formula; space group; system; functional; remark; result; measured
Cs2NaNiCl6; P-3m1; -; r²SCAN+U+rVV10; -; "average Cs Bader charge 0.88 e; average Na Bader charge 0.86 e; average Ni Bader charge 1.16 e; average Cl Bader charge -0.63 e"; -
(11-20)-oriented Ti2Cr2CN3 surface; R-3m; 4.4 Å thin film; GGA-PBEsol; -; specific surface energy 2.71 J/m²; -
C15 LaRh2; -; -; r²SCAN; -; atomic volume 18.7 Å³ per atom; volume = 18.63 Å³/atom (diffraction)
Sr2Mg16Ag; R3m; -; r²SCAN; -; "first-neighbor distance r(Mg–Ag) 2.89 angstrom; NN Mg–Mg separation 2.97 angstrom; first-neighbor distance r(Sr–Ag) 3.55 angstrom; first-neighbor distance r(Sr–Mg) 3.69 angstrom"; -
triple perovskite NaBa3Os2O9; -; -; r²SCAN; -; ΔH_f -2.17 eV atom⁻¹; -
Mn2FeB4; Immm; -; r²SCAN; -; ΔH_f -0.28 eV atom⁻¹; -
CoCr2O4(100) [Fd-3m]/TiPtGe(100) [F-43m] interface; -; -; r²SCAN+rVV10; -; "ideal work of separation 2.97 J/m²; minimum interfacial distance 1.88 angstrom; interface dipole 0.376 eV"; -
Au3NbTe4; P-43m; Ba_Au center; HSE; further charges may be stable; "charge-state transition level (+/0) referenced to the VBM 1.00 eV; charge-state transition level (+/0) under the CBM 0.57 eV"; -
double perovskite La2MnTiO6; -; -; r²SCAN+U; -; "rms displacement of Ti along the a axis at 298 K 0.064 angstrom; r.m.s. amplitude of vibration of titanium parallel to the b axis at 298 K 0.066 angstrom; √⟨u_c²⟩ of Ti at 298 K 0.064 angstrom; rms displacement of O along the a axis at 298 K 0.085 angstrom; r.m.s. amplitude of vibration of oxygen parallel to the b axis at 298 K 0.088 angstrom; √⟨u_c²⟩ of O at 298 K 0.087 angstrom"; -
ScPd4Au; Cmmm; -; r²SCAN; -; "reflectance dip wavelength 700 nm; dip reflectivity R_dip 53 %"; -
CaFeSn(PO4)3; R3c; -; r²SCAN+U; -; "V_zz(Sn) 0.31 ×10²¹ V/m²; Sn-site field-gradient asymmetry parameter 0.00; V_zz(P) -1.61 ×10²¹ V/m²; P-site field-gradient asymmetry parameter 0.86"; -
Be4Co3Al5O16; Pm; -; r²SCAN+U; -; K_0 239 GPa; -